First-principles data

orthorhombic AuCaMg2 (space group Cmcm, orthorhombic) was studied in DFT (r2SCAN), where its volume equals 23.9 Å³ per atom.
trigonal In3Rh2 (space group P-3m1, trigonal) (uniaxial strain ∥ [0001]: -2.4%) was studied in SCAN+rVV10, where its volume equals 18.6 Å³ per atom.
orthorhombic mercury tetraborate (space group Cmcm, orthorhombic) was studied in DFT (r2SCAN), where its volume equals 8.4 Å³ per atom.
monoclinic Cd5HgO6 (space group C2/m, monoclinic) was studied in DFT (r2SCAN), where its volume equals 13.3 Å³ per atom.
Within DFT (r2SCAN), a random substitutional alloy of MoxW1−xO3 (x = 0.875) (space group P21/c, monoclinic) is found to have a volume of 13.4 Å³ per atom.
Within DFT (LDA), trigonal CuMg2 (space group P-3m1, trigonal) is found to have a volume of 17.3 Å³ per atom. In the lab, CuMg2 (Fddd) shows a volume of 18.22 Å³/atom (diffraction).
rhombohedral Hf2LaNaO6 (space group R3, rhombohedral) was studied in SevenNet-l3i5 (machine-learned potential), where its volume equals 13.5 Å³ per atom.
Within r²SCAN+rVV10, Y6Sb3PSe2 (space group C2/m) is found to have a volume of 26.4 Å³ per atom.